Computed values

At the DFT-r2SCAN level, BaGaAsO (P6<sub>3</sub>mc, no. 186) (absolute temperature 600 K) shows a frequency below which heat is carried in 100 nm grains (50%) of 69 cm-1 and a frequency below which heat is carried in 100 nm grains (90%) of 138 cm-1.

At the DFT-r2SCAN level, Mg4NbS4O (Cm) shows a density of 3.497 g/cm³, a mean distance to the nearest neighbour of 2.340 Å, a lattice constant a of 11.27 Å, a lattice constant b of 4.951 Å, a lattice constant c of 7.971 Å and a β of the conventional cell of 134.4 °.

At the r2SCAN+rVV10 level, C14H12ClNO3 (P-1) shows a hole mass (at 2° from [1−11]) of 2.9 m_e and a hole mass (at 23° from a) of 28 m_e.

At the r2SCAN+rVV10 and r2SCAN level, huangite (CaAl<sub>6</sub>(SO<sub>4</sub>)<sub>4</sub>(OH)<sub>12</sub>) shows an electron Frohlich coupling of 2.54, an electron polaron binding of 188 meV, an electron polaron mass of 0.85 m_e, a hole Frohlich coupling of 8.20 and a mean longitudinal polar phonon of 71 meV.

At the DFT-r2SCAN level, Y<sub>6</sub>SbP<sub>2</sub>S<sub>3</sub> (C2/m, no. 12) shows a states at the Fermi level of 0.30 per eV per atom.

At the r2SCAN+U level, BaNd<sub>2</sub>NiO<sub>5</sub> (Immm, no. 71) (remark: 4f levels left out) shows an energy above hull of 0.0 meV/atom, a density of 7.00 g/cm³ and a net moment without 4f moments of 0.00 μB per formula unit.

According to r2SCAN+rVV10, HgMoAsPSe2 (P3m1) (no spin) has a computed band gap of 0.89 eV.

At the DFT-r2SCAN level, V<sub>6</sub>RuGe (Pm-3, no. 200) shows a formation energy of -0.33 eV per atom.

At the DFT-r2SCAN level, ZrNbIr<sub>6</sub> (P4/mmm, no. 123) shows a states at Fermi level with spin-orbit coupling of 0.47 per eV per atom and a cohesive energy with spin-orbit coupling of 7.03 eV/atom.

According to GW (G0W0@HSE06), PbSe<sub>2</sub> (lead diselenide) (I4/mcm, no. 140) has a computed least direct gap of 0.90 eV, a quasiparticle weight at valence top of 0.77 and a quasiparticle weight at conduction bottom of 0.79.

At the DFT-r2SCAN level, a Sn substitutional on P (Sn<sub>P</sub>) (site 3 of 3) in In<sub>7</sub>NP<sub>6</sub> (Cm, no. 8) (sublattice concentration 1/12) shows a substitution energy of 1.87 eV.

According to DFT-r2SCAN, NbVSi<sub>4</sub> (P2, no. 3) has a plasma frequency of 2.85 eV, a rms Fermi velocity of 3.14 ×10⁵ m/s, a resistivity times mean free path of 21.9 ×10⁻¹⁶ Ω m², a lowest plasma frequency of 2.42 eV, a highest plasma frequency of 3.48 eV and a resistivity times mean free path along best axis of 20.5 ×10⁻¹⁶ Ω m².

At the r2SCANh level, monoclinic zirconium oxide shows an isotropic shear modulus of 94.4 GPa, an isotropic Young's modulus of 244 GPa, an isotropic Poisson's ratio of 0.291, an elastic constant C11 of 329 GPa, an elastic constant C12 of 181 GPa and an elastic constant C13 of 88.9 GPa. In experiments on it, the shear modulus is 96 GPa (monoclinic, polycrystal, 298 K), the Young's modulus is 245 GPa (monoclinic) and the Poisson's ratio is 0.3 (monoclinic, ceramic).

At the HISS level, GdRu<sub>2</sub>Si<sub>2</sub> (I4/mmm, no. 139) shows a net magnetic moment of 1.44 μB per atom. As measured, it has a saturation moment per atom of 1.4 μB (ThCr2Si2-type tetragonal, forced ferromagnetic, single crystal, 5 K, magnetization).

At the r2SCAN+rVV10 level, a-Hf-Si-O-N (cation ratio Hf:Si = 88:12, N/(N+O) = 0.5) (remark: a learned potential made the glass) shows a harmonic heat capacity (100 K) of 0.111 J/(g K), a harmonic heat capacity (150 K) of 0.161 J/(g K), a harmonic heat capacity (200 K) of 0.202 J/(g K), a harmonic heat capacity (250 K) of 0.233 J/(g K), a harmonic heat capacity (300 K) of 0.258 J/(g K) and a harmonic heat capacity (400 K) of 0.290 J/(g K).

According to r2SCAN with HSE06 band edges, a Zr substitutional on Nd (Zr<sub>Nd</sub>) in Ba<sub>2</sub>NdSbO<sub>6</sub> (R-3, no. 148) (in the growth regime where the defect forms most readily) (remark: further charges may be stable) has a formation energy with Fermi level at valence band top (charge +1) of -2.86 eV.

At the r2SCAN+D4 level, Se<sub>2</sub>Cl (C2/m, no. 12) (remark: doubtful: it includes the strain energy of another functional's geometry) shows a formation energy of -0.16 eV per atom.

According to DFT-r2SCAN, K<sub>2</sub>Ga<sub>2</sub>Sb<sub>2</sub>O<sub>7</sub> (P-3m1, no. 164) has a nearest neighbours (Ga–O) of 1.79 Å, a nearest neighbours (Sb–O) of 1.95 Å and a nearest neighbours (K–O) of 2.89 Å.

At the DFT-r2SCAN level, V<sub>3</sub>Ni<sub>2</sub>N (P4<sub>1</sub>32, no. 213) shows a net magnetic moment of 0.00 μB per atom.

At the DFT-r2SCAN level, ordered Ba<sub>0.5</sub>Ca<sub>0.5</sub>AuZn (P-3m1, no. 164) (remark: metallic, and in good metals electrons carry most of the heat) shows a bulk over shear modulus of 4.09, a longitudinal sound speed of 2.91 km/s, a transverse sound speed of 1.25 km/s, a mean sound speed of 1.41 km/s, a Debye temperature of 144 K and a minimum lattice thermal conductivity of 0.36 W/(m K).

According to DFT-r2SCAN, YMn4Ga4Al4 (I4/mmm) has an electrons per atom (filled shells, Ga 4p) of 2.3, a band centre from the Fermi level (filled shells, Ga 4p) of -3.53 eV, an electrons per atom (filled shells, Al 3p) of 2.3 and a band centre from the Fermi level (filled shells, Al 3p) of -3.86 eV.

At the DFT-HSE06 level, CsHoCoSe<sub>3</sub> (Cmcm, no. 63) (remark: 4f levels left out) shows a computed least direct gap of 2.30 eV.

At the DFT-r2SCAN level, TaAu (P4/nmm, no. 129) (m/n superlattice, m = 4, n = 4) shows a resistivity at 300 K of 29.3 μΩ cm.

At the r2SCAN shifted to the HSE06 gap level, Sr3PuN4 (Fmm2) shows a computed onset above band gap of 0.38 eV, an onset of direct absorption at 10 per μm of 1.91 eV, a direct absorption at 589 nm of 17 per μm and an efficiency of an ideal solar cell 0.5 μm thick by direct absorption of 22.0 %.